crystal & symmetry & theory & volume per atom [Å3/atom] & lab value \\
\hline
intermetallic Y4PdAg3 & Pmm2 & r2SCAN & 24 & - \\
UGeO4 & I4_1/a & r2SCAN+U & 12 & volume 12.09 Å³/atom (diffraction) \\
H2SeO4 & P2_12_12_1 & r2SCAN+rVV10 & 11 & volume 11.54 Å³/atom (diffraction) \\
ordered BaSi0.5Ge0.5O3 & Fm-3m & PBEsol & 11 & - \\
RbNa2Mn3(P2O7)2Cl & C2/c & r2SCAN+U & 13 & volume 13.37 Å³/atom (293 K, diffraction) \\
UCuAsN & P4/nmm & r2SCAN & 15 & - \\
intermetallic CaSc4Pt5 & P4/mmm & r2SCAN & 18 & - \\
D019 MoIr3 & - & r2SCAN+SOC & 14 & volume 14.29 Å³/atom (diffraction) \\